Simulation summary

| crystal | space group | case | functional | remark | result | experimental value |
|---|---|---|---|---|---|---|
| cuprorivaite (CaCuSi$_{4}$O$_{10}$) | - | - | DFT-r2SCAN | - | effective density of states in the valence band at room temperature 7e+20 per cm³; spacing between the uppermost valence band and the next one of like spin 0.00 eV; energy offset to the valence-band maximum of the other spin channel 0.67 eV | - |
| Cs$_{2}$LaPuO$_{6}$ | Fm-3m | - | DFT-r2SCAN | - | Pu-projected spin moment magnitude from a calculation with spin-orbit coupling 1.11 μ_B | - |
| GaAl$_{2}$Sb$_{3}$ | Cc | Al interstitial ($\mathrm{Al_{i}}$) | DFT-HSE06 | further charges may be stable | (0/+) donor level above the valence band 1.57 eV; donor ionization energy (0/+) 0.02 eV | - |
| zinc-blende GeSi | - | Cr dopant on a Si site ($\mathrm{Cr_{Si}}$), in the growth regime where the defect forms most readily | r2SCAN with HSE06 band edges | further charges may be stable | E$_{form}$ (E$_{F}$ at midgap) 2.72 eV | - |
| PtP$_{2}$S$_{6}$ | R3 | temp. 600 K | r2SCAN+rVV10 | - | single-grain lattice thermal conductivity κ$_{l}$ (a axis, 100 nm grain) 4.3 W m-1 K-1; lattice contribution to the thermal conductivity along b within one grain of size 100 nm 4.3 W m-1 K-1; lattice contribution to the thermal conductivity along c within one grain of size 100 nm 0.67 W m-1 K-1 | - |
| Y$_{2}$Cu$_{3}$AgAl$_{4}$ | P-4m2 | - | DFT-r2SCAN | - | optical dielectric constant (real part, 633 nm) -8.2; imaginary relative permittivity (2nk) at 633 nm 8.2 | - |
| La2PdPt3Al4 | P-4m2 | - | DFT-r2SCAN | - | optical dielectric constant (real part, 633 nm) -7.2; imaginary relative permittivity (2nk) at 633 nm 12 | - |
| Mo$_{3}$Te$_{4}$ (01-12) (R-3)/BN (110) (F-43m) interface | - | - | r2SCAN+rVV10 with HSE06 band edges | this method failed a lab check: a barrier's change between two metals on one substrate | Schottky barrier height for electrons 3.39 eV; Schottky barrier height for holes 2.40 eV | - |
| SrCa$_{2}$CrF$_{8}$ | Pmmm | - | r2SCAN+U | has imaginary modes; without LO-TO splitting | highest optical phonon frequency at Γ 428 cm^-1 | - |
| SrGa2As2 | P2/m | - | DFT-r2SCAN | - | Pugh's ratio B/G 1.40; compressional wave velocity 4.65 km s⁻¹; shear sound velocity 2.81 km s⁻¹; Debye sound velocity v$_{D}$ 3.11 km s⁻¹; θ$_{Debye}$ 319 K; κ$_{L}$,min 0.68 W m-1 K-1 | - |
| β-Ga1.75In0.25O3/β-AlGa0.5In0.5O3 interface, coherently strained to (−201)-oriented β-Ga1.75In0.25O3 | - | - | a dielectric-dependent hybrid + SOC | - | conduction-band offset (β-AlGa0.5In0.5O3 minus β-Ga1.75In0.25O3) 0.375 eV; theoretical band gap E$_{g}$ of β-Ga1.75In0.25O3 4.757 eV; theoretical band gap E$_{g}$ of β-AlGa0.5In0.5O3 5.123 eV | - |
| V$_{2}$CrGe | P4$_{2}$/mmc | - | DFT-r2SCAN | - | normalized volume derivative of the magnetic moment, (V/M)(dM/dV) 4.99; bulk modulus 158 GPa | - |
| NaPu(SO4)2 | I-4 | - | r2SCAN shifted to the HSE06 gap | - | photon energy hν at the 1 per micron onset of direct absorption 3.62 eV; theoretical offset of the absorption onset above the band gap 0.07 eV; photon energy hν at the 10 per micron onset of direct absorption 6.66 eV; α at 589 nm (direct transitions only) 0.00 per μm; maximum theoretical PV efficiency for a 0.5-micrometer-thick absorber (direct absorption only) 0.6 % | - |
| La2PdGa | Amm2 | - | SevenNet-l3i5 (machine-learned potential) | doubtful: it relaxed to a cell whose proportions differ from the given one's by over 8% | Voigt–Reuss–Hill shear modulus 8.45 GPa; isotropic Young's modulus in the Voigt–Reuss–Hill (VRH) scheme 24.06 GPa; Hill-averaged Poisson ratio 0.423; speed of sound (longitudinal, polycrystalline) 3.014 km s⁻¹; shear sound speed (polycrystalline) 1.098 km s⁻¹; Debye temperature (elastic) 123.9 K | - |
| hexagonal BiPO$_{4}$ | P3$_{1}$21 | electron carriers | r2SCAN + SOC | - | Seebeck coefficient at 900 K and a carrier concentration of 1e+18 cm⁻³ -753 μV/K; Seebeck coefficient at 900 K and a carrier concentration of 1e+19 cm⁻³ -554 μV/K; Seebeck coefficient at 900 K and a carrier concentration of 1e+20 cm⁻³ -356 μV/K; Seebeck coefficient at 900 K and a carrier concentration of 1e+21 cm⁻³ -162 μV/K | - |
| CaLaSn | I4/mmm | - | DFT-r2SCAN | - | average Bader volume per Ca atom 17.2 Å^3; average Bader volume per La atom 28.7 Å^3; average Bader volume per Sn atom 50.5 Å^3 | - |
| FeSiO$_{3}$ | Pbca | - | r2SCAN+rVV10 | - | cohesive energy E$_{coh}$ 6.01 eV per atom | - |
| NpCl$_{3}$ | P6$_{3}$/m | +1% strain applied along the [0001] axis | AM05+U | - | net magnetization 1.00 Bohr magnetons per atom | - |
| 1T-HfS2 | P-3m1 | - | r2SCAN+rVV10 and r2SCAN | - | wavenumber of the most intense Raman band 335 cm^-1; area percentage of the strongest Raman peak 78; Raman scattering efficiency S of the strongest mode 2100 ×10⁻⁹ per cm per sr; total Raman scattering efficiency S 2700 ×10⁻⁹ per cm per sr; mean optical dielectric constant 7.49 | electronic permittivity = 5.3 (CdI2 type, in the basal plane, 298 K, infrared reflectance) |
| ScZr$_{2}$Cu$_{2}$ | P4/mbm | - | DFT-r2SCAN | - | interband ε$_{2}$ at 3 eV 9.0; interband ε$_{2}$ at 5 eV 6.1 | - |
| Heusler Ni$_{2}$HfAl | Fm-3m | - | DFT (LDA) | - | E$_{f}$ -0.66 eV per atom | formation enthalpy = -232.8 kJ/mol, or -0.6032 eV/atom (high-temperature direct synthesis calorimetry) |
| full-Heusler ScCo$_{2}$Sn | - | - | DFT-r2SCAN | - | E$_{f}$ -0.36 eV per atom | - |
| LBO (LiB$_{3}$O$_{5}$) | - | r2SCAN-optimized structure | G0W0@PBE | - | theoretical lowest direct bandgap 9.73 eV | band gap = 7.78 eV (298 K, direct) |
| RuB | P-6m2 | +1.2% biaxial strain in the (11-20) plane | DFT-r2SCAN | - | lowest optical-branch frequency at the BZ center (negative for an imaginary mode) 508.5 cm^-1 | - |